Calculations on trigonal Sr3Mn2MoO9 in #164 with r²SCAN+U yield a μ0M of 0.51 T and a spin polarization at EF of 100 %.
Calculations on rutile ruthenia with SCAN+rVV10 yield a DOS within ~0.4 eV of EF of 0.577 states/eV per atom.
Calculations on stannite Cu2HgSnSe4 (+4.5% [001]/[110] shear strain) with r2SCAN meta-GGA yield a minimum optical phonon frequency ω_min at the Γ point (imaginary modes negative) of 35.60 1/cm.
With r²SCAN with HSE06 band edges, we obtain for N on O's site in Cd4OS3 in Pmn21 (in the growth that favours it most) a formation energy for EF in the middle of the band gap of 3.09 eV.
Calculations on trigonal CaCd2Sb2 in #164 (at 300 kelvin) with r²SCAN+rVV10 yield a lattice contribution to the thermal conductivity of 2.2 W/mK, a κL (isotopically pure) of 2.2 W/mK, a lattice thermal conductivity at a grain size of 100 nm of 1.5 W/mK, a lattice heat diffusivity of 1.5 mm²/s, a CV per unit volume of 1.42 MJ/(m³ K) and an anharmonic linewidth/frequency (heat-capacity-weighted, %) of 3.6. Experiment gives CaCd2Sb2 (P-3m1) a thermal conductivity of 1.06 W/(m K) (295 K, less the electrons' part, measured total less a negligible Wiedemann-Franz part).
Calculations on triclinic BaCu2GeSeS3 in #1 with HSE06+SOC yield an undoped thermopower at 900 K with ∇T along the direction of best electrical conduction of -195 μV K⁻¹, a 900 K undoped thermopower along the axis of second-highest σ of -46 μV K⁻¹ and an intrinsic S at T = 900 K along the principal axis with the smallest σ of -335 μV K⁻¹.
With SG4, we obtain for tetragonal ordered Sn0.5Si6.5Pb in #111 an elastic constant C44 of 52.13 GPa, a Voigt-Reuss-Hill Poisson ratio ν_VRH of 0.269, a polycrystalline longitudinal sound velocity of 5.714 km s⁻¹, an aggregate shear-wave velocity VS of 3.214 km s⁻¹ and an elastic-constant Debye temperature TD of 376.9 K.
Calculations on interstitial Br at the Si0.75Ge0.25/Si(001) interface (at a coverage of 1.69 × 10¹⁴ atoms cm⁻²) with r2SCAN meta-GGA (remark: the alloy is an ordered stand-in) yield an energy change on moving the impurity from bulk silicon to the interface of -0.18 eV, a bulk-to-interface segregation energy ΔE_seg (Si0.75Ge0.25 bulk reference) of 0.02 eV and a partition energy in Si0.75Ge0.25 relative to Si of -0.20 eV.